Computed values

Q: What does r²SCAN+U give for CoRh2TeO8 (Cmmm)?
A: The log moment slope with log volume is 0.07 and the hydrostatic bulk modulus is 195 GPa.

Q: What does DFT (r2SCAN) give for β-pentalithium aluminate?
A: The highest phonon frequency is 856 cm-1, the highest longitudinal phonon frequency at gamma is 856 cm-1, the mean phonon frequency is 444 cm-1, the Debye temperature of the mean phonon frequency is 851 K, the widest phonon gap is 13 cm-1 and the zero point energy is 82.5 meV/atom.

Task: estimate the r²SCAN + SOC result for CB electrons in calcium metavanadate (C2/m, no. 12).
Answer: highest power factor over relaxation time (300 K) 37 ×10¹⁰ W/(m K² s), highest power factor over relaxation time (600 K) 41 ×10¹⁰ W/(m K² s) and highest power factor over relaxation time (900 K) 37 ×10¹⁰ W/(m K² s)

Task: estimate the PET-OMAD-S (machine-learned potential) result for orthorhombic lead(II) bromide.
Answer: bulk modulus 20 GPa

Q: What does r²SCAN+rVV10 give for BaInTe2 (P2_1/c, no. 14)?
A: The formation energy is -1.14 eV/atom.

Q: What does DFT (r2SCAN) give for LaN3Ta (P2_1/c, no. 14)?
A: The field gradient Vzz (La) is -18.6 ×10²¹ V/m², the field gradient's asymmetry (La) is 0.13, the quadrupole coupling size (La) is 92.8 MHz, the highest NQR line (La) is 19.8 MHz, the field gradient Vzz (Ta) is 30.1 ×10²¹ V/m² and the field gradient's asymmetry (Ta) is 0.05.

Task: estimate the r²SCAN+U shifted to the HSE06 gap result for H2MnO10P2V (P-1, no. 2).
Answer: refractive index at long wavelengths 2.01, electronic permittivity 4.06, refractive index at 589 nm 2.11, birefringence at long wavelengths 0.125, birefringence at 589 nm 0.162 and Abbe number 12

Q: What does r²SCAN+rVV10 give for CFN2V (Cmcm, no. 63)?
A: The elastic constant (C11) is 266 GPa, the elastic constant (C12) is 27.2 GPa, the elastic constant (C13) is 35.3 GPa, the elastic constant (C22) is 65.4 GPa, the elastic constant (C23) is 16.0 GPa and the elastic constant (C33) is 52.3 GPa.

Task: estimate the DFT (r2SCAN) result for a CNi2Ta4(100) slab (Fd-3m, no. 227) (spin-unpolarized).
Answer: surface energy 3.32 J/m2

Q: What does r²SCAN+U give for O8Pu3Y (R-3m, no. 166)?
A: The interband ε2 (0.5 eV) is 0.15, the interband ε2 (0.75 eV) is 2.1, the interband ε2 (1 eV) is 3.7, the interband ε2 (1.25 eV) is 3.0, the interband ε2 (1.5 eV) is 2.4 and the interband ε2 (2 eV) is 1.7.

Q: What does r²SCAN + SOC give for SrRh2Ge2 (I4/mmm) (remark: The undoped crystal's own electrons and holes change the coefficient by 10 μV/K or more up to 10²¹ per cm³ at 300 K, up to 10²¹ at 600 K and up to 10²¹ at 900 K, and the second set's often at heavier doping and lower temperature too. Those values, of which some even have their sign reversed, hang on the overlap, and on giving electrons and holes the same relaxation time)?
A: The undoped Seebeck coefficient (300 K) is -1 μV/K, the undoped Seebeck coefficient (600 K) is -2 μV/K and the undoped Seebeck coefficient (900 K) is -2 μV/K.

Q: What does r²SCAN+D4 give for GaGeSe (P-3m1)?
A: The volume is 24.1 Å³/atom.

Q: What does r²SCAN + SOC give for C6H8O2 (C2/m, no. 12)?
A: The r2SCAN gap with the coupling is 5.73 eV.

Q: What does DFT (r2SCAN) give for phosphorus oxynitride (Cc, no. 9)?
A: The hydrostatic bulk modulus is 54.7 GPa.
As measured, PON (alloy, I-42d) has a bulk modulus of 71 GPa (X-ray diffraction in a diamond anvil cell to 48 GPa).

Q: What does DFT (r2SCAN) give for a Fe3MnNi3Pt(110) slab (P4mm, no. 99) (9.2 Å thick layer)?
A: The mean distance to the nearest neighbour is 2.461 Å, the distance between the film's outermost nuclei is 8.107 Å and the shortest distance between two atoms is 2.393 Å.

Q: What does hybrid DFT (HSE06) give for BiLaOSe2 (P4/nmm, no. 129)?
A: The calculated band gap is 1.02 eV.

Q: What does hybrid DFT (HSE06) give for Al2GaInN3P (Cm, no. 8) (remark: doubtful: it includes the strain energy of another functional's geometry)?
A: The energy of mixing from Ga2Al2N3P and In2Al2N3P in the Cmm2 structure is 14.20 meV/atom.

Q: What does r²SCAN+rVV10 give for InAlSe2 (C2/c)?
A: The mean Bader charge (In) is 0.62 e, the mean Bader charge (Al) is 2.22 e and the mean Bader charge (Se) is -1.42 e.

Task: estimate the DFT (r2SCAN) result for MnPRh (P-62m, no. 189).
Answer: bulk modulus 170 GPa
As measured, it has a bulk modulus of 213.5 GPa (high-pressure X-ray diffraction).

Task: estimate the DFT (r2SCAN) result for AuGaSrZn2 (Imm2, no. 44).
Answer: reflectance (450 nm) 66 %, reflectance (550 nm) 68 %, reflectance (633 nm) 70 % and reflectance (650 nm) 71 %

Q: What does r²SCAN+U give for Ca2Ni3O8 (C2/m, no. 12)?
A: The volume is 11.0 Å³/atom.

Q: What does DFT (r2SCAN) give for Ag2La2Y (P4/mbm, no. 127)?
A: The calculated band gap is 0.00 eV.

Task: estimate the DFT (r2SCAN) result for Hf3P8Zr4 (C2/m, no. 12).
Answer: absorption of a small sphere in water (400 to 700 nm) 17 μm²/μm³ and absorption of a small sphere in water (700 to 1350 nm) 9.8 μm²/μm³

Task: estimate the r²SCAN+rVV10 result for CsIn5Te8 (C2/m, no. 12).
Answer: nearest neighbours (In–Te) 2.76 Å and nearest neighbours (Cs–Te) 3.76 Å

Task: estimate the r²SCAN + SOC result for CB electrons in Ag8F6S (R-3, no. 148) (remark: The undoped crystal's own electrons and holes change the coefficient by 10 μV/K or more up to 10¹⁹ per cm³ at 600 K and up to 10¹⁹ at 900 K, and the second set's often at heavier doping and lower temperature too. Those values hang on the gap, and on giving electrons and holes the same relaxation time. r2SCAN usually makes a gap too narrow. HSE06 gives these bands a gap of 1.08 eV).
Answer: Seebeck coefficient at 300 K (doping 1e+18 per cm³) -366 μV/K, Seebeck coefficient at 300 K (doping 1e+19 per cm³) -183 μV/K and Seebeck coefficient at 300 K (doping 1e+20 per cm³) -57 μV/K

Task: estimate the r²SCAN with HSE06 band edges result for Sb(Sn) in stannite-type Cu2HgS4Sn.
Answer: transition level above valence band (+1/0) 0.68 eV and transition level below conduction band (+1/0) 0.01 eV

Q: What does DFT (r2SCAN) give for InMo6Se8 Chevrel phase?
A: The elastic constant (C11) is 55.9 GPa, the elastic constant (C12) is 32.2 GPa, the elastic constant (C13) is 19.6 GPa, the elastic constant (C33) is 86.8 GPa, the elastic constant (C44) is 22.2 GPa and the elastic constant (C14) is 8.5 GPa.

Task: estimate the DFT (r2SCAN) result for Mn2Ir5SnB2 (P4/mbm).
Answer: field gradient Vzz (B) 0.37 ×10²¹ V/m², quadrupole coupling size (B) 0.368 MHz and highest NQR line (B) 0.188 MHz

Q: What does DFT (r2SCAN) give for Mg2NbO6Sc (R3, no. 146) (at a temperature of 300 K)?
A: The median free path (heat carriers) is 50 nm, the median speed (heat carriers) is 4.3 km/s and the median lifetime (heat carriers) is 9.3 ps.

Q: What does optB88-vdW give for TiNbVW (F-43m)?
A: The lowest optical phonon at the zone centre (negative if imaginary) is 162.7 cm⁻¹.

Q: What does r²SCAN+U give for Cs3F8W (I-42m, no. 121)?
A: The effective density of valence states at 300 K is 1.5e+21 per cm³, the distance to the next valence band of its spin is 2.32 eV and the distance to the valence top of the other spin is 2.39 eV.

Task: estimate the optB88-vdW result for Ta substituting for W in CaWO4 (I41/amd) (1 in 6) (remark: doubtful: it includes the strain energy of another functional's geometry).
Answer: substitution energy 0.77 eV